Computed values

hexagonal PtCd2Ga in P63/mmc / r²SCAN / plasma frequency ωp: 5.89 eV / root-mean-square Fermi velocity: 11.6 ×10⁵ m/s / interconnect figure of merit ρλ: 17.1 ×10⁻¹⁶ Ω m² / minimum plasma frequency: 3.15 eV / highest plasma frequency ωp in any direction: 6.86 eV / best-axis ρλ: 12.8 ×10⁻¹⁶ Ω m²
monoclinic C5H2F4N2 in P21/c / r2SCAN+rVV10 shifted to the HSE06 gap / zero-frequency electronic refractive index: 1.70 / electronic part of the relative permittivity (εel): 2.90 / refractive index at a wavelength of 589 nm: 1.75 / optical anisotropy Δn in the long-wavelength limit: 0.482 / Δn(589 nm): 0.543 / Abbe no.: 23
monoclinic LuBr2Cl in C2 / r2SCAN+rVV10 / closest Lu–Cl contact distance: 2.59 Å / closest Lu–Br contact distance: 2.73 Å
iridarsenite (IrAs2) / rVV10 / volume: 18.7 A^3/atom; vs lab value: volume = 17.34 Å³/atom (diffraction)
cubic TaRhGe in F-43m / r²SCAN / specific heat capacity at constant volume cV (T = 298 K): 0.196 J g⁻¹ K⁻¹
hexagonal SrCuP in P63/mmc / r²SCAN / bulk modulus B: 72 GPa
La4AgAl in P21/m / r²SCAN / closest La–Ag contact distance: 2.95 Å / closest La–Al contact distance: 3.23 Å
As2Te3(100) (C2/m) on top of Sr3BiN(110) (Pm-3m) / r2SCAN+rVV10 / W_sep: 0.59 J/m2 / minimum atom–atom distance between film and substrate: 3.15 Å